Within r2SCAN+rVV10, triclinic ReH6Cl12 (space group P-1) is found to have a volume of 20.8 Å³ per atom. TiO (space group P-62m) (-1.6% biaxial strain in the (10-10) plane) was studied in r²SCAN, where its volume equals 10.0 Å³ per atom. When unstrained TiO (Fm-3m) is measured, the volume is 9.89 Å³/atom (diffraction).